- NdInAu (P-62m, Z = 3, diffraction): conventional cell volume (measured) 212.8 Å³, or 23.64 Å³ per atom
- Ba3LaRu2O9 (P63/mmc, 30 atoms per cell, powder, 11 K, time-of-flight neutron Rietveld): conventional cell volume (measured) 459.7 Å³, or 15.32 Å³ per atom